DFT results

compound & symmetry & system & experiment & theory & result \\
\hline
Al2 Ba1 & Fd-3m & neutral V_Al center, 24-atom cell, Al-rich & - & PET-OMAD-S (machine-learned potential) & defect formation enthalpy ΔHf 0.9 eV \\
elpasolite Cs₂KScCl₆ & - & - & - & r²SCAN+rVV10 & averaged effective mass of the heavier carrier type (electron or hole) 3.44 m0; electron–hole mass asymmetry (larger mean mass divided by smaller) 1.15 \\
P1 Pd1 Sm1 & P6₃/mmc & - & - & r2SCAN meta-GGA & density ρ 8.12 g/cm3; decomposition energy (negative if stable) -43 meV per atom; electronic density of states at the Fermi level N(EF) 0.30 per eV per atom \\
hexagonal lanthanum hydroxide & - & - & highest zone-centre phonon = 3616 cm⁻¹ (hexagonal, powder, FT-IR) & DFT (PBEsol) & maximum phonon frequency ω_max at the Gamma point (no NAC) 3651 cm-1 \\
cubic cadmium fluoride & - & +0.8% biaxial strain in the (001) plane & unstrained CdF2 (cubic fluorite, Fm-3m): band gap = 8.0 eV & HSE06@PBE & computed band-gap energy 5.1 eV \\
PaZrTc2 & Fm-3m & - & - & r²SCAN, Reuss's bound at 300 K & r2SCAN Reuss-averaged bulk modulus at room temperature 166 GPa \\
BaPd & Cmcm & - & - & r2SCAN meta-GGA & formation energy -0.6 eV atom⁻¹ \\
Sr2CdP2 & Cmc21 & - & - & r2SCAN meta-GGA & computed band-gap energy 1.3 eV \\